Computed values

r²SCAN+rVV10 gives LaNpCl6 [P-6] an average volume per atom of 25.7 Å³/atom.
HSE06 gives Mg2GaNbN4 [No. 31] a calculated direct gap Eg^dir of 4.27 eV and a calculated Eg^SOC of 4.15 eV.
r2SCAN gives kappa-Hf9W4Co a ⟨q_Bader⟩(Hf) of 0.92 e, a ⟨q_Bader⟩(W) of -1.48 e and a ⟨q_Bader⟩(Co) of -2.39 e.
r2SCAN gives Cs2Al2As2S [No. 12] (remark: without LO-TO splitting) an ω_max(Γ) of 403 cm⁻¹.
r2SCAN gives Ta4AuC2P [P-6m2] an elastic constant C11 of 393 GPa, an elastic constant C12 of 136 GPa, an elastic constant C13 of 174 GPa, an elastic constant C33 of 418 GPa and an elastic constant C44 of 124 GPa.
PBEsol gives La3O4Br [No. 123] (remark: doubtful) an orientationally averaged effective hole mass (harmonic average) of 1.958 mₑ.
r2SCAN predicts that the Sr2Pt2Cd(001) surface [No. 71] (outermost layer Sr, subsurface Pt2Cd) has a γ_surf of 0.72 J/m2.
r²SCAN+rVV10 predicts that Ba2AuP3 [Fmmm] has a heat of formation of -0.91 eV atom⁻¹.
r²SCAN+SOC predicts that K2HfSe3 [Cmcm] has a VB spin splitting of 0.00 meV, a valence-band linear Rashba/Dresselhaus spin-splitting coefficient of 0.00 eV Å, a CB spin splitting of 0.00 meV and a linear spin-splitting coefficient of the conduction band of 0.00 eV Å.
SevenNet-0 (machine-learned potential) gives rubidium hexafluorogermanate [No. 164] a heat of formation of -2.73 eV atom⁻¹.
r²SCAN with HSE06 band edges gives the O_P defect in BeSiAsP [No. 9] a no-phonon line energy for hole trapping by the defect in charge state 0 of 1.04 eV and a classical barrier for nonradiative hole capture in charge state 0 of 0.01 eV.
HSE06+SOC gives electrons in cubic K2PtBr6 [Fm-3m] a Seebeck coefficient (1e+18 cm⁻³ doping, 600 K) of -574 uV/K, a Seebeck coefficient (1e+19 cm⁻³ doping, 600 K) of -376 uV/K, a Seebeck coefficient (1e+20 cm⁻³ doping, 600 K) of -189 uV/K and a Seebeck coefficient (1e+21 cm⁻³ doping, 600 K) of -56 uV/K.
LAK predicts that ThCr2Si2-type BaPd2As2 [No. 139] has a heat of formation of -0.74 eV atom⁻¹.
r2SCAN gives ScZr4Pt5Sn5 [No. 160] an electron occupation of the 3d subshell per scandium atom of 1.7, a band center ε_3d − EF of occupied Sc states of -1.85 eV, an electron occupation of the 4d subshell per zirconium atom of 2.9, a band center ε_4d − EF of occupied Zr states of -2.17 eV, an electron occupation of the 5d subshell per platinum atom of 8.9 and a band center ε_5d − EF of occupied Pt states of -3.70 eV.
Experiment gives BiSeI (Pnma) a volume of 32.34 Å³/atom (293 K, diffraction). rev-vdW-DF2 predicts that bismuth selenoiodide [No. 11] has an average volume per atom of 35.6 Å³/atom.
r²SCAN+rVV10 gives Rb6ZnTe4 [P63mc] an EFG Vzz (Zn) of -0.101 ×10²¹ V/m², a ηQ(Zn) of 0.00, a size of the Zn NMR quadrupolar coupling CQ of 0.297 MHz and a maximum zinc nuclear quadrupole resonance (NQR) frequency of 0.089 MHz.